{"formula": "Al10As3P5Sb2", "sg": "Pm, no. 6", "xc": "AM05", "theoretical band gap [eV]": 0.0}
{"formula": "As5P3", "sg": "P3m1, no. 156", "case": "ε_[11-20] = +3%, uniaxial", "xc": "HISS+SOC", "theoretical band gap [eV]": 0.0}
{"formula": "CoSr3O6", "sg": "C2/m, no. 12", "case": "with the lattice vectors of Ba3CoO6", "xc": "PBEsol+SOC", "theoretical band gap [eV]": 0.0}
{"formula": "infinite-layer SrCuO2", "sg": "P4/mmm", "case": "+1.2% uniaxial strain along [110]", "xc": "MGGAC", "theoretical band gap [eV]": 0.0, "experimental value": "unstrained SrCuO2 (Cmcm): band gap = 1.42 eV (single crystal, 300 K, polarized absorption)"}
{"formula": "AgCuRb4As2", "sg": "C2/m, no. 12", "xc": "DFT-HSE06", "theoretical band gap [eV]": 1.8}
{"formula": "N2S3O2", "sg": "C2/c", "xc": "HSE06+D3(BJ)", "theoretical band gap [eV]": 2.3}
{"formula": "BaPd4F12", "sg": "Im-3m", "xc": "DFT-r2SCAN", "theoretical band gap [eV]": 0.0}
{"formula": "Hg2CdMgSe4", "sg": "P3m1, no. 156", "xc": "DFT-HSE06", "theoretical band gap [eV]": 0.6}
{"formula": "Cs2Ru(NO)Cl5·2H2O", "sg": "P21/c", "xc": "DFT-r2SCAN", "theoretical band gap [eV]": 2.3}
{"formula": "Ga2Al2NP3", "sg": "P3m1", "case": "-1.5% uniaxial strain along [0001]", "xc": "DFT-HSE06", "theoretical band gap [eV]": 1.0}
{"formula": "ZrSr6O8", "sg": "Fm-3m, no. 225", "case": "under 8 GPa pressure", "xc": "SCAN+rVV10", "theoretical band gap [eV]": 4.3}
{"formula": "InAg3Ba", "case": "(100) film, thickness t ≈ 8 Å", "xc": "DFT (LDA)", "theoretical band gap [eV]": 0.0}
{"formula": "CdPb3Se4", "sg": "I4/mmm, no. 139", "case": "under 8 GPa pressure", "xc": "M06-SX", "theoretical band gap [eV]": 0.2}
{"formula": "C26H16O2", "sg": "P21/c, no. 14", "xc": "B1WC", "theoretical band gap [eV]": 2.7}
{"formula": "Al3Y6S14", "sg": "P3, no. 143", "xc": "DFT-HSE06", "theoretical band gap [eV]": 0.0}
{"formula": "KFeC6O3N3", "sg": "R-3, no. 148", "xc": "DFT-HSE06", "theoretical band gap [eV]": 5.9}
{"formula": "silicon(IV) oxide (SiO2)", "sg": "Im-3m, no. 229", "xc": "DD-r²SCANH", "theoretical band gap [eV]": 11.1, "experimental value": "SiO2 (phase not stated): band gap = 9.0 eV (indirect)"}
{"formula": "KNaTeO4", "sg": "P21/m", "xc": "DFT-HSE06", "theoretical band gap [eV]": 4.6}
{"formula": "Zn2MgS3", "sg": "P3m1, no. 156", "case": "under 0.5 GPa pressure", "xc": "DFT (LDA)", "theoretical band gap [eV]": 2.5}
{"formula": "AgAu", "sg": "I41/amd, no. 141", "xc": "DFT-r2SCAN", "theoretical band gap [eV]": 0.0}
{"formula": "Al3PtTi2", "sg": "Cmmm, no. 65", "xc": "DFT (LDA)", "theoretical band gap [eV]": 0.0}
{"formula": "SbH4PO4F6", "sg": "C2/c", "xc": "DFT-HSE06", "theoretical band gap [eV]": 6.6}
{"formula": "SmPS", "sg": "Pnma, no. 62", "xc": "DFT-HSE06", "remark": "4f levels left out", "theoretical band gap [eV]": 0.8}
{"formula": "Al2In2PSb3", "sg": "R3m, no. 160", "case": "ε_biax = -3% in the (0001) plane, all other strains zero", "xc": "DFT-r2SCAN", "theoretical band gap [eV]": 0.0}